Simulation summary

| Formula | Symmetry | System | Theory | V/N [Å^3/atom] | experimental value |
|---|---|---|---|---|---|
| TiCuAl | I4mm | - | MACE-MPA-0 (machine-learned potential) | 14.4 | - |
| inverse spinel CuGa₂O₄ | Imma | - | DFT-r2SCAN | 10.2 | - |
| ScGaN2 | P3m1 | - | revTPSS | 13.1 | - |
| alpha-Zr₂N₂S | - | at 8 GPa | DFT-PBEsol | 13.7 | Zr2N2S (P-3m1) at ambient pressure: volume = 14.43 Å³/atom (diffraction) |
| gamma-TiH | P4₂/mmc | - | DFT-r2SCAN | 9.9 | - |
| W₂Ga₅ | P4/mbm | - | r2SCAN+rVV10 | 15.8 | - |
| fcc Pb | - | - | DFT-PBE | 31.9 | volume = 30.33 Å³/atom (diffraction) |
| Mn₃FeGaS₆ | C2 | - | DFT-r2SCAN | 21.4 | - |